* hexagonal MgMoN2 in P6_3/mmc, No. 194, biaxial ε∥ = -1%, (0001) plane: GGA-PBEsol volume per atom 9.4 Å³/atom; vs experimental value: unstrained MgMoN2 (P63/mmc): volume = 9.68 Å³/atom (298 K, diffraction)
* zinc-blende gallium monoarsenide, biaxial ε∥ = -3%, (111) plane: GGA-PBE volume per atom 22.9 Å³/atom; vs experimental value: unstrained GaAs (F-43m): volume = 22.59 Å³/atom (diffraction)
* hcp metallic silver, initial structure: hcp: GGA-PBEsol mass per unit volume 10.75 g/cm³, mean nearest-neighbour (NN) spacing 2.850 angstrom, lattice parameter along the a axis 2.850 angstrom, c-axis lattice parameter 4.738 angstrom, min. NN distance for Ag 2.850 angstrom; vs experimental value: a = 2.93, c = 4.79 Å (diffraction); Ag (Fm-3m): density = 10.5 g/cm³ (pure)
* NiSi3P4 in P-43m: r²SCAN, of the electrons alone, at long wavelengths real part of the refractive index 4.120, birefringence magnitude 0.000
* tetragonal BaCaNi4P4 in P4/mmm, No. 123: r²SCAN planar-surface αs 44 %, plasmonic quality factor −ε1/ε2 at 800 nm 1.01, R at 800 nm 63 %, light transmittance τv of a layer of thickness 10 nm under daylight illumination 42 %, reflectivity difference ΔR between polarisations at λ = 800 nm 19 points
* alpha-titanium in P6_3/mmc, No. 194: r²SCAN N(E) within ~0.2 eV of EF 0.902 states/eV per atom, avg. Fermi velocity vF 3.159 10⁵ m/s, intraband plasma frequency ωp (isotropic average) 3.906 eV, ħω_p,ab 3.844 eV, intraband plasma energy for polarisation parallel to the c axis 4.027 eV, direction-averaged resistivity scaling figure of merit (ρ0λ) 12.07 10⁻¹⁶ Ω m²; vs experimental value: plasma energy = 2.52 eV (Drude fit by eye to infrared optical constants)
* tetragonal Na2SnSeCl2 in P4/nmm, No. 129: r²SCAN+rVV10 calculated VBM–CBM gap 0.31 eV
* monoclinic RbCr3As3 in P2_1/m, No. 11: r²SCAN+rVV10 enthalpy of formation -0.29 eV/atom
* PtCu3 in Pm-3m, +2.4% uniaxial strain along [001], other dimensions held: PET-OMat-S (machine-learned potential) (remark: without LO-TO splitting) highest Γ-point phonon frequency 214 1/cm
* rhombohedral CuTiS2 in R3m, No. 160: r²SCAN+rVV10 magnetization M 0.00 μB per atom
* monoclinic Ho2CrO6 in P2_1/m, No. 11: r²SCAN, at 300 K with vibrations vibrationally corrected r²SCAN volume at 300 K 13.19 Å³/atom
* cubic cadmium thioindate in Fd-3m, No. 227: HSE calculated VBM–CBM gap 2.21 eV; vs experimental value: band gap = 2.28 eV (300 K, indirect, absorption)
* rhombohedral Ba3Tm2O6 in R-3c, No. 167: HSE (remark: 4f levels left out) calculated smallest valence-to-conduction band separation at the same k-point 5.01 eV
* tetragonal Li2OsF6 in P4_2/mnm, No. 136: a test of r²SCAN's magnetic order (no splitting calculated) mean altermagnetic spin-splitting energy calculated with the HSE06 hybrid functional 0.000 eV
* orthorhombic K2NaTlAs2 in Ibam, No. 72: GGA-PBE mass per unit volume 4.04 g/cm³, energy of cohesion 2.17 eV/atom
* orthorhombic SrGeTeS in Pmn2_1, No. 31: HSE calculated smallest valence-to-conduction band separation at the same k-point 1.31 eV
* alpha-silver gallate in R-3m, No. 166: GGA-PBEsol (remark: doubtful) hole eff. mass (directional harmonic avg.) 0.650 mₑ
* tetragonal Zr3O4Te2 in P4/nmm, No. 129: HSE calculated smallest valence-to-conduction band separation at the same k-point 1.49 eV
* rhombohedral cobalt metastannate in R3c, No. 161: r²SCAN+U maximum local moment m_max 2.57 Bohr magnetons, saturation magnetization 0.00 T, lowest energy among non-FM spin configurations, referenced to FM -17 meV per magnetic atom
* EuGaBS4 in P2: r²SCAN maximum local moment m_max 6.86 Bohr magnetons, saturation magnetization 0.56 T, lowest energy among non-FM spin configurations, referenced to FM 2 meV per magnetic atom
* monoclinic CrFeB8 in P2_1, No. 4: GGA-PBE enthalpy of formation -0.23 eV/atom
* rhombohedral ScO2H in R-3m, No. 166: GGA-PBE volume per atom 10.2 Å³/atom
* indium monoarsenide, (110)-cut slab, about 9 Å thick, with antimony in place of the outermost arsenic: HSE06@PBE calculated VBM–CBM gap 1.18 eV
* MgCuAs in Pnma: r²SCAN mass per unit volume 5.56 g/cm³, E_hull (compound itself excluded from the hull) 15 meV atom⁻¹, energy of cohesion 3.26 eV/atom